[r2SCAN+U] Cr3Ti(PO4)6 (P1, #1): net magnetization = 0.1 μ_B/atom
[r2SCAN] CaLaCo4As4 (P4/mmm, #123): net magnetization = 0.4 μ_B/atom
[HSE06] pyrite-type manganese diselenide (Pa-3, #205) (remark: in its own antiferromagnetic order): net magnetization = 0.0 μ_B/atom; vs expt.: MnSe2 (P-3m1): saturation moment per atom = 1.3 μB (monolayer, film, approximate, MBE-grown on GaSe-seeded GaAs)
[r2SCAN] Co2MnGe (Fm-3m, #225): net magnetization = 1.3 μ_B/atom; vs expt.: saturation moment per atom = 1.28 μB
[r2SCAN+rVV10] Ba2CuTe2F2 (P-4m2, #115): net magnetization = 0.0 μ_B/atom
[r2SCAN+U] MnGe2F6 (C2/c, #15): net magnetization = 0.6 μ_B/atom
[r2SCAN] LaCr2Si2 (I4/mmm, #139), +1.6% uniaxial strain along [110], other dimensions held: net magnetization = 0.0 μ_B/atom
[HSEsol] YBiO3 (R3c, #161): net magnetization = 0.0 μ_B/atom
[r2SCAN+U+rVV10] CoCl2·4H2O (P2_1/c, #14): net magnetization = 0.0 μ_B/atom
[HSEsol] CsMg4P3 (P4/mmm, #123): net magnetization = 0.0 μ_B/atom
[r2SCAN+rVV10] PaH2Cl2 (R-3m, #166): net magnetization = 0.2 μ_B/atom
[r2SCAN] V12Sn3Bi (Pmmm, #47): net magnetization = 0.0 μ_B/atom
[SCAN+rVV10] XA-type Fe2CoSi, +1.5% biaxial strain in the (001) plane: net magnetization = 1.3 μ_B/atom; vs expt.: unstrained Fe2CoSi (F-43m): saturation moment per atom = 1.22 μB (polycrystal, 5 K, SQUID magnetometry at 5 T)
[r2SCAN] Ti6O (P-31m, #162): net magnetization = 0.0 μ_B/atom
[r2SCAN] Ca3EuZr4O12 (Pm): net magnetization = 0.3 μ_B/atom
[r2SCAN] Re4Os2Ir (Cmcm, #63): net magnetization = 0.0 μ_B/atom